LaEuRu4Si4 (P4/mmm, No. 123) was studied in r²SCAN, where its σ_abs/V for a small spherical nanoparticle in water at λ = 400–700 nm equals 17 μm²/μm³ and its σ_abs/V for a small spherical nanoparticle in water at λ = 700–1350 nm equals 7.8 μm²/μm³.
TmCoGe (Pnma) was studied in r²SCAN, where its V_zz(Co) equals -5.81 ×10²¹ V/m², its asymmetry parameter η of the Co EFG tensor equals 0.71, its magnitude of C_Q(Co) equals 59.0 MHz, its frequency of the uppermost Co NQR line equals 12.0 MHz, its V_zz(Ge) equals -4.09 ×10²¹ V/m² and its asymmetry parameter η of the Ge EFG tensor equals 0.66.
CaPb3 on a 3C-SiC (100) substrate was studied in r²SCAN, where its specific interface energy γ_i equals 1.84 J m-2.
The H_{i}–Ca_{Hf} pair in monoclinic HfO2 was studied in HSE06 (remark: the host may rearrange around Ca_Hf–H_i(+1)), where its E(+1/-1) - E_VBM equals 0.90 eV and its E_CBM - E(+1/-1) equals 4.79 eV.
N-type carriers in Pb2VO2F5 (P-1, No. 2) was studied in r²SCAN+SOC (remark: The electrons are so heavy that they may hop rather than move in bands, which the calculation assumes), where its Seebeck coefficient α for a doping density of 1e+18/cm³ at 900 K equals -787 μV/K, its Seebeck coefficient α for a doping density of 1e+19/cm³ at 900 K equals -589 μV/K, its Seebeck coefficient α for a doping density of 1e+20/cm³ at 900 K equals -390 μV/K and its Seebeck coefficient α for a doping density of 1e+21/cm³ at 900 K equals -190 μV/K.
Ta2Nb4Mo5W (Cm, No. 8) was studied in SevenNet-l3i5 (machine-learned potential), where its formation enthalpy equals -0.10 eV atom⁻¹.
Within r²SCAN, YCu11Ga (C2/m, No. 12) is found to have a formation enthalpy of -0.12 eV atom⁻¹.
Sr3Pd2Sb4 (C2/m, No. 12) was studied in r²SCAN+rVV10, where its interband ε_2 at 3 eV equals 11 and its interband ε_2 at 5 eV equals 6.7.
Dy on 6H-SiC(000-1) was studied in r²SCAN with HSE06 band edges (remark: this method failed its lab check; 4f levels left out), where its Φ_Bn equals 1.89 eV and its Φ_Bp equals 1.02 eV.
Within PBEsol, K2YSbTe4 (P2/m, No. 10) is found to have a cell volume per atom of 34.6 A^3/atom.
Within r²SCAN+rVV10, C17H15CdNO6 (C2/c, No. 15) is found to have an electron effective mass along c of 10 m0.
Within r²SCAN, rock-salt ScSe (Fm-3m, No. 225) is found to have a real part ε_1 of the complex permittivity for 633 nm light of -4.0 and an imaginary part of the dielectric constant at a wavelength of 633 nm of 2.6.
Ba2MgAl (Imm2, No. 44) was studied in r²SCAN, where its modulus of elasticity in shear equals 11.6 GPa, its E-modulus equals 29.2 GPa, its lateral contraction ratio ν equals 0.26, its density equals 3.63 g/cc, its bulk modulus B equals 19.9 GPa and its universal anisotropy index (5G_V/G_R + K_V/K_R − 6) equals 0.96.
TaNb6 (I4/mmm, No. 139) was studied in r²SCAN, where its L* equals 77, its CIELAB a* equals 2, its b* equals -3 and its CIELAB chroma C* equals 4.
Within r²SCAN+SOC, Sr2VN3 (Cmce, No. 64) is found to have an intrinsic σ/τ at 900 K of 0.00012 ×10¹⁸ per Ω m s.
Within GW (G0W0@r²SCAN), monoclinic wolframite ScNbO4 is found to have a calculated direct gap E_g^dir of 5.52 eV, a quasiparticle renormalization factor Z at the VBM of 0.75, a quasiparticle weight at the conduction band minimum of 0.79, a calculated electronic band gap E_g with SOC included of 5.48 eV and a calculated lowest direct energy gap with spin–orbit effects of 5.52 eV. When it is measured, the band gap is 4.8 eV (monoclinic wolframite-type, powder, UV-vis diffuse reflectance).